First-principles data

Calculations on RuFeNb2Sb2 (space group P-4m2, no. 115) with PET-OMAD-S (machine-learned potential) yield an average linear CTE at 300 K of 7.894 ×10⁻⁶ K⁻¹, a thermodynamic Grüneisen parameter γth at 300 K of 1.881, a Cp (300 K) of 141.12 J/(mol K) and an entropy at 298.15 K of 181.32 J/(mol K). With LDA, we obtain for ZrCO4 (space group I41/amd, no. 141) a lowest optical phonon frequency at Γ (imaginary shown as negative) of 112.4 1/cm, an average linear CTE at 300 K of 3.822 ×10⁻⁶ K⁻¹, a linear thermal expansion coefficient perpendicular to the c axis at 300 K of 4.513 ×10⁻⁶ K⁻¹, a linear expansion coefficient α∥c at 300 K of 2.440 ×10⁻⁶ K⁻¹, a thermodynamic Grüneisen parameter γth at 300 K of 0.969 and a Cp (300 K) of 88.86 J/(mol K). With PBE, we obtain for CsCl-type AgLi (space group Pm-3m, no. 221) an average linear CTE at 300 K of 34.81 ×10⁻⁶ K⁻¹, a thermodynamic Grüneisen parameter γth at 300 K of 1.850, a Cp (300 K) of 48.26 J/(mol K) and an entropy at 298.15 K of 70.96 J/(mol K). With PBEsol, harmonic, we obtain for Th2O2NH (space group P-4m2, no. 115) a ratio of upper to lower edge frequency of the lowest phonon band gap (PBEsol, 1 if no gap) of 1.14, a PBEsol zero-point energy of 76.1 meV per atom, a vibrational entropy at 298 K (PBEsol) of 118.8 J/(mol K) and a harmonic Cv(298 K) from PBEsol of 108.0 J/(mol K). With PBEsol, we obtain for AuLi3 (space group Fm-3m, no. 225) a lowest optical phonon frequency at Γ (imaginary shown as negative) of 176.7 1/cm, an average linear CTE at 300 K of 33.97 ×10⁻⁶ K⁻¹, a thermodynamic Grüneisen parameter γth at 300 K of 1.561, a Cp (300 K) of 92.60 J/(mol K) and an entropy at 298.15 K of 120.84 J/(mol K). Calculations on KGe5P7 (space group Pmc21, no. 26) with a learned potential, harmonic, on a structure that the potential relaxed and DFT didn't yield an edge ratio ν_high/ν_low of the lowest-lying vibrational band gap predicted by an ML potential (1 for a gapless spectrum) of 1.03, a zero-point energy from a machine-learned potential of 44.5 meV per atom and a vibrational entropy at 298 K by a learned potential of 360 J/(mol K). Calculations on CuSiP2 (space group I-42d, no. 122) with PBEsol, harmonic, at constant volume yield a harmonic Cv(298 K) from PBEsol of 84.8 J/(mol K). Calculations on BaRb3SbTe (space group P-6m2, no. 187) (element: Ba) with r²SCAN+rVV10, harmonic yield a ratio of the frequencies just above and just below the lowest phonon gap in r2SCAN (1 for a gapless spectrum) of 1, a r2SCAN ZPE of 13.0 meV per atom, a r2SCAN phonon entropy Sph(298 K) of 325.8 J/(mol K), an average vibrational frequency of Ba (r2SCAN) of 69 1/cm, a barium mean force constant ⟨F⟩ calculated with r2SCAN of 48 N/m and a one-dimensional root-mean-square displacement of barium at 0 K from r2SCAN of 0.0499 Å. With PBEsol, harmonic, we obtain for Ni2La (space group I41/amd, no. 141) a ratio of upper to lower edge frequency of the lowest phonon band gap (PBEsol, 1 if no gap) of 1, a PBEsol zero-point energy of 24.1 meV per atom, a vibrational entropy at 298 K (PBEsol) of 120.3 J/(mol K) and a harmonic Cv(298 K) from PBEsol of 72.0 J/(mol K). When Ni2La (phase not stated) is measured, the standard entropy is 121.95 J/(mol K) (298.15 K, heat capacity integration) and the heat capacity is 77.06 J/(mol K) (298.15 K). Calculations on Pb2SnLa (space group P4/mmm, no. 123) with PET-OMAD-S (machine-learned potential) yield an average linear CTE at 300 K of 22.85 ×10⁻⁶ K⁻¹, a thermodynamic Grüneisen parameter γth at 300 K of 2.301, a Cp (300 K) of 103.44 J/(mol K) and an entropy at 298.15 K of 216.96 J/(mol K). Calculations on 2H-copper indium oxide (CuInO2) (space group P63/mmc, no. 194) with r²SCAN, quasi-harmonic to first order, at constant pressure yield a heat capacity at constant pressure at 300 K (r2SCAN) of 80.8 J/(mol K). With PBEsol, harmonic, at constant volume, we obtain for rutile SnO2 (space group P42/mnm) a harmonic Cv(298 K) from PBEsol of 56.4 J/(mol K). In the lab, it shows a heat capacity of 52.59 J/(mol K) (298.15 K, evaluated compilation). With harmonic phonons (PBEsol, with r²SCAN's Born charges), we obtain for In2ZnRbP3 (space group P42/mmc, no. 131) (element: Rb) a ratio of upper to lower edge frequency of the lowest phonon band gap (PBEsol, 1 if no gap) of 1.1, a PBEsol zero-point energy of 30.9 meV per atom, a vibrational entropy at 298 K (PBEsol) of 270.2 J/(mol K), a harmonic Cv(298 K) from PBEsol of 162.4 J/(mol K), an average Rb vibrational frequency (PBEsol) of 37 1/cm and a mean force constant of Rb (PBEsol) of 8 N/m. Calculations on TiTaC2 (space group R-3m, no. 166) with PBEsol yield a lowest optical phonon frequency at Γ (imaginary shown as negative) of 191.9 1/cm, an average linear CTE at 300 K of 5.275 ×10⁻⁶ K⁻¹, a linear thermal expansion coefficient perpendicular to the c axis at 300 K of 5.033 ×10⁻⁶ K⁻¹, a linear expansion coefficient α∥c at 300 K of 5.758 ×10⁻⁶ K⁻¹, a thermodynamic Grüneisen parameter γth at 300 K of 1.683 and a Cp (300 K) of 72.12 J/(mol K). With PET-OMAD-S (machine-learned potential), we obtain for Al3Rh (space group P-6m2, no. 187) an entropy at 298.15 K of 107.16 J/(mol K). With PET-OMAD-S (machine-learned potential), we obtain for TiW2 (space group I4/mmm) a lowest optical phonon frequency at Γ (imaginary shown as negative) of 163.5 1/cm, an average linear CTE at 300 K of 5.750 ×10⁻⁶ K⁻¹, a thermodynamic Grüneisen parameter γth at 300 K of 1.438, a Cp (300 K) of 70.77 J/(mol K) and an entropy at 298.15 K of 95.70 J/(mol K). With PBEsol, we obtain for D022 titanium trialuminide (TiAl3) a lowest optical phonon frequency at Γ (imaginary shown as negative) of 202.9 1/cm, an average linear CTE at 300 K of 10.56 ×10⁻⁶ K⁻¹, a linear thermal expansion coefficient perpendicular to the c axis at 300 K of 10.68 ×10⁻⁶ K⁻¹, a linear expansion coefficient α∥c at 300 K of 10.33 ×10⁻⁶ K⁻¹, a thermodynamic Grüneisen parameter γth at 300 K of 1.494 and a Cp (300 K) of 89.92 J/(mol K). In the lab, TiAl3 (I4/mmm) shows a linear thermal expansion coefficient of 10.65 10⁻⁶/K (293 to 1143 K), a linear thermal expansion coefficient of 13.5 10⁻⁶/K, a linear thermal expansion coefficient of 14 10⁻⁶/K and a heat capacity of 98.38 J/(mol K) (298 K). Calculations on NaInTe (space group Cmcm) with r²SCAN+rVV10, harmonic, at constant volume yield a harmonic phonon specific heat Cph at 298 K using the r2SCAN functional of 72.9 J/(mol K). With r²SCAN+rVV10, harmonic, we obtain for Sc2GeF8 (space group Imm2, no. 44) a ratio of the frequencies just above and just below the lowest phonon gap in r2SCAN (1 for a gapless spectrum) of 1, a r2SCAN ZPE of 49.7 meV per atom and a r2SCAN phonon entropy Sph(298 K) of 292 J/(mol K). Calculations on BaLiI3 (space group Cmcm, no. 63) (temperature: 300) with PET-OMAD, anharmonic (SCPH), at 300 K (on a structure that the potential relaxed and DFT didn't) yield a mean atomic volume at 300 K by SCPH with a machine-learned force field (MLFF) of 36.03 Å³/atom and a vibrational entropy at 300 K from SCPH with a machine-learning potential of 250.5 J/(mol K). With PBEsol, we obtain for NbTi2CN2 (space group I4mm, no. 107) a lowest optical phonon frequency at Γ (imaginary shown as negative) of 186.9 1/cm, an average linear CTE at 300 K of 6.069 ×10⁻⁶ K⁻¹, a thermodynamic Grüneisen parameter γth at 300 K of 1.745, a Cp (300 K) of 112.26 J/(mol K) and an entropy at 298.15 K of 98.64 J/(mol K). Calculations on Al4ZrC4 (space group P-3m1, no. 164) with PBEsol, quasi-harmonic to first order, at constant pressure yield an isobaric heat capacity Cp at 300 K (PBEsol) of 158.4 J/(mol K). Calculations on Cd2BaP2 (space group P-3m1, no. 164) with PET-OMAD-S (machine-learned potential) yield a lowest optical phonon frequency at Γ (imaginary shown as negative) of 67.19 1/cm, an average linear CTE at 300 K of 12.38 ×10⁻⁶ K⁻¹, a linear thermal expansion coefficient perpendicular to the c axis at 300 K of 16.55 ×10⁻⁶ K⁻¹, a linear expansion coefficient α∥c at 300 K of 4.054 ×10⁻⁶ K⁻¹, a thermodynamic Grüneisen parameter γth at 300 K of 1.272 and a Cp (300 K) of 120.00 J/(mol K). With PBEsol, quasi-harmonic to first order, at constant pressure, with the electrons' part, if any, we obtain for Th4Ge3 (space group I-43d) an isobaric heat capacity Cp at 300 K (PBEsol) of 175.0 J/(mol K). Calculations on TiLiAs (space group Pnma, no. 62) with PBEsol, harmonic, at constant volume yield a harmonic Cv(298 K) from PBEsol of 63.6 J/(mol K). Calculations on ordered Hf0.25Zr0.75N (space group Pm-3m, no. 221) with PBEsol yield an average linear CTE at 300 K of 6.093 ×10⁻⁶ K⁻¹, a thermodynamic Grüneisen parameter γth at 300 K of 1.784, a Cp (300 K) of 40.06 J/(mol K) and an entropy at 298.15 K of 39.32 J/(mol K). With PBEsol, quasi-harmonic to first order, at constant pressure, with the electrons' part, if any, we obtain for K2P3 (space group Fmmm, no. 69) an isobaric heat capacity Cp at 300 K (PBEsol) of 119.5 J/(mol K). With PET-OMAD-S (machine-learned potential), we obtain for carborundum (SiC) (space group P3m1, no. 156) a lowest optical phonon frequency at Γ (imaginary shown as negative) of 161.0 1/cm, an average linear CTE at 300 K of 2.472 ×10⁻⁶ K⁻¹, a linear thermal expansion coefficient perpendicular to the c axis at 300 K of 2.199 ×10⁻⁶ K⁻¹, a linear expansion coefficient α∥c at 300 K of 3.018 ×10⁻⁶ K⁻¹, a thermodynamic Grüneisen parameter γth at 300 K of 0.721 and a Cp (300 K) of 27.36 J/(mol K). Measurements on SiC (6H, P63mc) find a linear thermal expansion coefficient of 4.3 10⁻⁶/K (in the basal plane). Measurements on SiC (phase not stated) find a Grüneisen parameter of 0.76 (300 K). Measurements on SiC (α, hexagonal, P63mc) find a linear thermal expansion coefficient of 4.7 10⁻⁶/K (ceramic, 293 to 1273 K) and a linear thermal expansion coefficient of 4.8 10⁻⁶/K (single crystal, along c, 293 to 1073 K). Measurements on SiC (α, wurtzite type, P63mc) find a heat capacity of 27.6 J/(mol K). Calculations on Mo7O43P12 (space group P1, no. 1) with a learned potential, harmonic, on a structure that the potential relaxed and DFT didn't yield an edge ratio ν_high/ν_low of the lowest-lying vibrational band gap predicted by an ML potential (1 for a gapless spectrum) of 1.06, a zero-point energy from a machine-learned potential of 96.7 meV per atom and a vibrational entropy at 298 K by a learned potential of 942 J/(mol K). With PBEsol, we obtain for In4P3N (space group P-43m, no. 215) an average linear CTE at 300 K of 4.297 ×10⁻⁶ K⁻¹, a thermodynamic Grüneisen parameter γth at 300 K of 0.613, a Cp (300 K) of 177.76 J/(mol K) and an entropy at 298.15 K of 246.72 J/(mol K). With a learned potential, harmonic, on a structure that the potential relaxed and DFT didn't, we obtain for Sr4GeW2O12 (space group R-3, no. 148) an edge ratio ν_high/ν_low of the lowest-lying vibrational band gap predicted by an ML potential (1 for a gapless spectrum) of 1.05, a zero-point energy from a machine-learned potential of 64.0 meV per atom and a vibrational entropy at 298 K by a learned potential of 410 J/(mol K). With PET-OMAD-S (machine-learned potential), we obtain for MgGeN2 (space group I-42d) a lowest optical phonon frequency at Γ (imaginary shown as negative) of 244.6 1/cm, an average linear CTE at 300 K of 4.159 ×10⁻⁶ K⁻¹, a thermodynamic Grüneisen parameter γth at 300 K of 0.764, a Cp (300 K) of 69.92 J/(mol K) and an entropy at 298.15 K of 59.80 J/(mol K).